Within PBEsol, CoPd2Ni [P4/mmm] is found to have a lowest optical phonon at the zone centre (negative if imaginary) of 141.1 cm⁻¹.

SnAl2CaO6 [R3] was studied in r2SCAN, where its lowest optical phonon at the zone centre (negative if imaginary) equals 184.3 cm⁻¹, its mean electronic relative permittivity equals 3.632, its long-wavelength refractive index (mean over directions) equals 1.906 and its birefringence (extraordinary less ordinary index) equals -0.066.

In experiments on GaS (P63/mmc), the thermal conductivity is 10 W/(m K) (single crystal, in the basal plane, 295 K, steady-state heat flow). gallium monosulfide (GaS) [R-3m] was studied in r2SCAN+D3(BJ), where its lowest optical phonon at the zone centre (negative if imaginary) equals 83.46 cm⁻¹, its mean lattice thermal conductivity at 300 K equals 22.81 W/(m K), its lattice thermal conductivity across the c axis at 300 K equals 32.90 W/(m K) and its mean lattice thermal conductivity at 300 K with a single isotope of each element equals 24.07 W/(m K).

Within SevenNet-0 (machine-learned potential), CuCaO2 [P4/mmm] (-2% uniaxial strain along [100]) is found to have a lowest optical phonon at the zone centre (negative if imaginary) of 96.62 cm⁻¹.

Within PBEsol, AlIn3Mg2O8 [R-3m] is found to have a lowest optical phonon at the zone centre (negative if imaginary) of 84.68 cm⁻¹, a mean electronic relative permittivity of 3.856, a mean lattice thermal conductivity at 300 K of 16.03 W/(m K), a lattice thermal conductivity across the c axis at 300 K of 16.07 W/(m K), a lattice thermal conductivity along the c axis at 300 K of 15.96 W/(m K) and a mean lattice thermal conductivity at 300 K with a single isotope of each element of 16.09 W/(m K).

Within r2SCAN, Mg2BaSi2O7 [C2/c] (+2% uniaxial strain along [100]) is found to have a lowest optical phonon at the zone centre (negative if imaginary) of 57.79 cm⁻¹, a mean electronic relative permittivity of 2.727 and a long-wavelength refractive index (mean over directions) of 1.651.

Within HISS, MgZr2Rh [P4mm] (at 4.5 GPa) is found to have a lowest optical phonon at the zone centre (negative if imaginary) of 137.4 cm⁻¹.

Within SevenNet-0 (machine-learned potential), Tl2LaCsI6 [R3] (on the lattice of RbLaTl2I6) is found to have a lowest optical phonon at the zone centre (negative if imaginary) of 18.48 cm⁻¹.

La3AlC [Pm-3m] was studied in HSE06, where its lowest optical phonon at the zone centre (negative if imaginary) equals -309.6 cm⁻¹.

AgPN2 [I-42d] was studied in r2SCAN, where its lowest optical phonon at the zone centre (negative if imaginary) equals 97.23 cm⁻¹, its mean electronic relative permittivity equals 5.516, its long-wavelength refractive index (mean over directions) equals 2.349 and its birefringence (extraordinary less ordinary index) equals -0.056.

Within WC, CaCu2In [Fm-3m] is found to have a lowest optical phonon at the zone centre (negative if imaginary) of 79.93 cm⁻¹.

Hg2Cu2MgSr [P-3m1] was studied in LDA, where its lowest optical phonon at the zone centre (negative if imaginary) equals 54.10 cm⁻¹.

Within r2SCAN+D3(BJ), Bi2SrO4 [R-3m] (+4.5% uniaxial strain along [11-20], other dimensions held) is found to have a lowest optical phonon at the zone centre (negative if imaginary) of 43.96 cm⁻¹.

Within PBEsol, HfZr3Pd2 [P4mm] (at 4 GPa) is found to have a lowest optical phonon at the zone centre (negative if imaginary) of 75.63 cm⁻¹.

Ga3In2As2Sb3 [R3m] (+1% biaxial strain in the (10-10) plane) was studied in r2SCAN, where its lowest optical phonon at the zone centre (negative if imaginary) equals 30.98 cm⁻¹.

Within PET-OMAD-S (machine-learned potential), In3CuAg3 [P63/mmc] is found to have a lowest optical phonon at the zone centre (negative if imaginary) of -26.00 cm⁻¹.

Within r2SCAN, GaZnY [P63mc] (at 12 GPa) is found to have a lowest optical phonon at the zone centre (negative if imaginary) of 136.6 cm⁻¹.

HfTiSi [I4/mmm] was studied in HSE06, where its lowest optical phonon at the zone centre (negative if imaginary) equals 107.6 cm⁻¹.

Within SevenNet-l3i5 (machine-learned potential), Hf5Cd [P4/mmm] is found to have a lowest optical phonon at the zone centre (negative if imaginary) of 38.99 cm⁻¹.

velikite (SnHgCu2S4) (-1% uniaxial strain along [110]) was studied in PBEsol, where its lowest optical phonon at the zone centre (negative if imaginary) equals 44.69 cm⁻¹.

elemental silicon (Si) [Ia-3] was studied in spline MEAM (force field), where its lowest optical phonon at the zone centre (negative if imaginary) equals 284.3 cm⁻¹.

Pd3Si2 [R-3m] (-1.2% biaxial strain in the (0001) plane) was studied in MACE-MPA-0 (machine-learned potential), where its lowest optical phonon at the zone centre (negative if imaginary) equals 59.68 cm⁻¹.

Tl2Ba2O5 [Ima2] was studied in r2SCAN, where its lowest optical phonon at the zone centre (negative if imaginary) equals -280.3 cm⁻¹.

Within HSE06, Cu3Rh2 [R-3m] is found to have a lowest optical phonon at the zone centre (negative if imaginary) of 67.00 cm⁻¹.

Hg3MgS4 [P3m1] (+4.5% shear strain between [1-100] and [0001]) was studied in PBEsol, where its lowest optical phonon at the zone centre (negative if imaginary) equals 22.13 cm⁻¹.

Within MACE-MPA-0 (machine-learned potential), BaSrIr4Ge4 [Cmmm] (on the lattice of SrCaIr4Ge4) is found to have a lowest optical phonon at the zone centre (negative if imaginary) of 81.43 cm⁻¹.

Within PBEsol+D4, HgMg3S4 [P-43m] (+3% biaxial strain in the (110) plane, other dimensions held) is found to have a lowest optical phonon at the zone centre (negative if imaginary) of 57.80 cm⁻¹, a mean electronic relative permittivity of 5.180 and a long-wavelength refractive index (mean over directions) of 2.276.

ZnPt4 [I4/m] was studied in MACE-MPA-0 (machine-learned potential), where its lowest optical phonon at the zone centre (negative if imaginary) equals 78.85 cm⁻¹.

HfSeH2 [Pmn21] (+2% uniaxial strain along [100]) was studied in r2SCAN, where its lowest optical phonon at the zone centre (negative if imaginary) equals 55.35 cm⁻¹.

GeSi3C4 [P-4m2] (+3% uniaxial strain along [001], other dimensions held) was studied in r2SCAN, where its lowest optical phonon at the zone centre (negative if imaginary) equals 209.3 cm⁻¹, its mean electronic relative permittivity equals 6.885 and its long-wavelength refractive index (mean over directions) equals 2.624.

PtSnZr2Se8 [P3m1] (+1% biaxial strain in the (0001) plane) was studied in rVV10, where its lowest optical phonon at the zone centre (negative if imaginary) equals 16.75 cm⁻¹.

SnAg2S2Te [Imm2] was studied in r2SCAN, where its lowest optical phonon at the zone centre (negative if imaginary) equals 27.93 cm⁻¹.